DFT results

calcium strontium orthosilicate (space group Pnma, No. 62), site: Sr / an estimate of Ce³⁺'s light (PBEsol ΔSCF and a learned potential's force constants, scaled to measurement) / estimated photon energy of 5d → 4f emission from trivalent cerium: 3.11 eV
B₃LaO₉Sr₃ (space group R3̄, No. 148) / an estimate of Ce³⁺'s light (r²SCAN+U ΔSCF and a learned potential's force constants, scaled to measurement) / estimated photon energy of 5d → 4f emission from trivalent cerium: 2.28 eV
gadolinium oxyorthosilicate (space group P2₁/c, No. 14) / an estimate of Ce³⁺'s light (PBEsol ΔSCF and a learned potential's force constants, scaled to measurement) / estimated photon energy of 5d → 4f emission from trivalent cerium: 3.21 eV